Laboratory data

## C17H15N5O2 (P1, 39 atoms per cell, 120 K, diffraction)
Measured results
unit-cell volume: 369.2 Å³